First-principles data

Formula	Space group	observed	Method	Result
calcium copper phosphide CaCu$_5$P$_2$	Immm, #71	-	r2SCAN meta-GGA	modulus of elasticity in shear 50.7 GPa; modulus of elasticity 132 GPa; Poisson's ratio σ 0.31; density 6.11 g cm⁻³; bulk modulus of elasticity 113 GPa; elastic anisotropy index Aᵁ 0.80
lanthanum niobium oxide LaNb$_4$O$_6$	P4/mmm, #123	-	r2SCAN meta-GGA	modulus of elasticity in shear 115 GPa; modulus of elasticity 292 GPa; Poisson's ratio σ 0.28; density 7.20 g cm⁻³; bulk modulus of elasticity 215 GPa; elastic anisotropy index Aᵁ 0.33
copper scandium gallium oxide Cu$_3$Sc$_2$GaO$_6$	P6$_3$/mcm, #193	-	r²SCAN+U	modulus of elasticity in shear 50 GPa; modulus of elasticity 135 GPa
Rh-Cu compound RhCu$_4$	I4/m, #87	-	r2SCAN meta-GGA	modulus of elasticity in shear 57 GPa; modulus of elasticity 154 GPa
barium nickel chromium oxide BaNiCr$_2$O$_8$	R$\bar{3}$, #148	-	r²SCAN+U	modulus of elasticity in shear 35.2 GPa; modulus of elasticity 87.3 GPa; Poisson's ratio σ 0.24; density 4.49 g cm⁻³; bulk modulus of elasticity 54.0 GPa; elastic anisotropy index Aᵁ 1.1
2H-AgInO2	P63/mmc	-	r²SCAN+rVV10	modulus of elasticity in shear 30 GPa; modulus of elasticity 85 GPa
Ag2NiGaF7	Imma	-	r²SCAN+U	modulus of elasticity in shear 26.8 GPa; modulus of elasticity 72.7 GPa; Poisson's ratio σ 0.36; density 5.55 g cm⁻³; bulk modulus of elasticity 83.9 GPa; elastic anisotropy index Aᵁ 0.39
strontium nickel nitride SrNiN	Pnma, #62	-	DFT (PBEsol)	modulus of elasticity in shear 34 GPa; modulus of elasticity 87 GPa
magnesium tantalum oxide Mg$_2$Ta$_2$O$_7$	P$\bar{1}$, #2	-	r2SCAN meta-GGA	modulus of elasticity in shear 54.0 GPa; modulus of elasticity 141 GPa; Poisson's ratio σ 0.30; density 6.27 g cm⁻³; bulk modulus of elasticity 118 GPa; elastic anisotropy index Aᵁ 1.0
barium chromium sulfide BaCr$_2$S$_4$	Pmmn, #59	-	r2SCAN meta-GGA	modulus of elasticity in shear 30.3 GPa; modulus of elasticity 78.2 GPa; Poisson's ratio σ 0.29; density 3.85 g cm⁻³; bulk modulus of elasticity 61.9 GPa; elastic anisotropy index Aᵁ 0.81
Y-Co-Ga compound YCoGa	Pnma, #62	-	r2SCAN meta-GGA	modulus of elasticity in shear 48.1 GPa; modulus of elasticity 120 GPa; Poisson's ratio σ 0.25; density 6.62 g cm⁻³; bulk modulus of elasticity 79.2 GPa; elastic anisotropy index Aᵁ 0.30
Mn$_5$GeB$_2$	I4/mcm, #140	-	r2SCAN meta-GGA	modulus of elasticity in shear 111 GPa; modulus of elasticity 257 GPa; Poisson's ratio σ 0.16; density 7.15 g cm⁻³; bulk modulus of elasticity 122 GPa; elastic anisotropy index Aᵁ 0.59
CsY3ThCoNi2C9	Pmn21	-	r2SCAN meta-GGA	modulus of elasticity in shear 43 GPa; modulus of elasticity 111 GPa
Ni-Rh-Ir-Pt compound NiRhIrPt	P4mm, #99	-	r2SCAN meta-GGA	modulus of elasticity in shear 141 GPa; modulus of elasticity 361 GPa; Poisson's ratio σ 0.28; density 16.9 g cm⁻³; bulk modulus of elasticity 270 GPa; elastic anisotropy index Aᵁ 0.30
silver manganese sulfide AgMn$_4$S$_8$	F$\bar{4}$3m, #216	-	r2SCAN meta-GGA	modulus of elasticity in shear 23.9 GPa; modulus of elasticity 63.6 GPa; Poisson's ratio σ 0.33; density 3.91 g cm⁻³; bulk modulus of elasticity 62.0 GPa; elastic anisotropy index Aᵁ 0.52
1T-MnSe$_2$	-	MnSe2 (Pa-3): bulk modulus 56.1 GPa (powder, synchrotron X-ray diffraction in a diamond-anvil cell)	r²SCAN+rVV10	modulus of elasticity in shear 20.9 GPa; modulus of elasticity 53.2 GPa; Poisson's ratio σ 0.27; density 5.66 g cm⁻³; bulk modulus of elasticity 33.3 GPa; elastic anisotropy index Aᵁ 2.8
C$_6$H$_{12}$Ga$_4$O$_{18}$P$_6$	P$\bar{1}$, #2	-	r²SCAN+rVV10	modulus of elasticity in shear 25.7 GPa; modulus of elasticity 63.9 GPa; Poisson's ratio σ 0.24; density 2.83 g cm⁻³; bulk modulus of elasticity 37.6 GPa; elastic anisotropy index Aᵁ 1.0
bismuth scandium telluride BiSc$_3$Te$_2$	Immm, #71	-	r²SCAN+rVV10	modulus of elasticity in shear 36.4 GPa; modulus of elasticity 92.7 GPa; Poisson's ratio σ 0.27; density 6.45 g cm⁻³; bulk modulus of elasticity 68.1 GPa; elastic anisotropy index Aᵁ 1.9
Pd6SnSb	P4/mmm	-	DFT (PBEsol)	modulus of elasticity in shear 61 GPa; modulus of elasticity 165 GPa
strontium cobalt arsenide SrCo$_2$As$_2$	I4/mmm, #139	-	r2SCAN meta-GGA	modulus of elasticity in shear 41.2 GPa; modulus of elasticity 104 GPa; Poisson's ratio σ 0.27; density 6.47 g cm⁻³; bulk modulus of elasticity 73.3 GPa; elastic anisotropy index Aᵁ 0.87
LaCo6Ge4	P-6m2	-	r2SCAN meta-GGA	modulus of elasticity in shear 76.9 GPa; modulus of elasticity 190 GPa; Poisson's ratio σ 0.24; density 8.47 g cm⁻³; bulk modulus of elasticity 118 GPa; elastic anisotropy index Aᵁ 0.22
lanthanum beryllium vanadium sulfide La$_3$BeVS$_7$	P6$_3$, #173	-	r2SCAN meta-GGA	modulus of elasticity in shear 29.7 GPa; modulus of elasticity 76.3 GPa; Poisson's ratio σ 0.29; density 4.33 g cm⁻³; bulk modulus of elasticity 59.4 GPa; elastic anisotropy index Aᵁ 0.09
Ca$_2$AsI	R$\bar{3}$m, #166	-	r²SCAN+rVV10	modulus of elasticity in shear 23.1 GPa; modulus of elasticity 57.0 GPa; Poisson's ratio σ 0.23; density 3.85 g cm⁻³; bulk modulus of elasticity 35.2 GPa; elastic anisotropy index Aᵁ 0.19
ScHfGa4	Immm	-	r2SCAN meta-GGA	modulus of elasticity in shear 55.7 GPa; modulus of elasticity 142 GPa; Poisson's ratio σ 0.28; density 8.10 g cm⁻³; bulk modulus of elasticity 106 GPa; elastic anisotropy index Aᵁ 1.3
Co2B6O9ClF2(NO3)	R3	-	r²SCAN+U+rVV10	modulus of elasticity in shear 33 GPa; modulus of elasticity 85 GPa
copper vanadium oxide CuVO$_3$	Pnma, #62	-	r2SCAN meta-GGA	modulus of elasticity in shear 27 GPa; modulus of elasticity 68 GPa
strontium iron titanium oxide Sr$_3$FeTiO$_7$	I4mm, #107	-	r²SCAN+U	modulus of elasticity in shear 85.4 GPa; modulus of elasticity 214 GPa; Poisson's ratio σ 0.25; density 5.21 g cm⁻³; bulk modulus of elasticity 146 GPa; elastic anisotropy index Aᵁ 0.03
cobalt indium boride Co$_{21}$In$_2$B$_6$	Fm$\bar{3}$m, #225	-	r2SCAN meta-GGA	modulus of elasticity in shear 71.3 GPa; modulus of elasticity 192 GPa; Poisson's ratio σ 0.34; density 8.70 g cm⁻³; bulk modulus of elasticity 202 GPa; elastic anisotropy index Aᵁ 0.37
hafnium tungsten silicide HfWSi	Pnma, #62	-	r2SCAN meta-GGA	modulus of elasticity in shear 119 GPa; modulus of elasticity 301 GPa; Poisson's ratio σ 0.26; density 13.1 g cm⁻³; bulk modulus of elasticity 210 GPa; elastic anisotropy index Aᵁ 0.68
cubic Laves phase W$_2$Zr	-	-	r2SCAN meta-GGA	modulus of elasticity in shear 93 GPa; modulus of elasticity 245 GPa
Li-Rh-Ga compound Li$_3$Rh$_2$Ga	P$\bar{3}$m1, #164	-	r2SCAN meta-GGA	modulus of elasticity in shear 36 GPa; modulus of elasticity 91 GPa
Sr-Bi compound SrBi$_2$	P2$_1$/m, #11	-	r²SCAN+rVV10	modulus of elasticity in shear 20 GPa; modulus of elasticity 49 GPa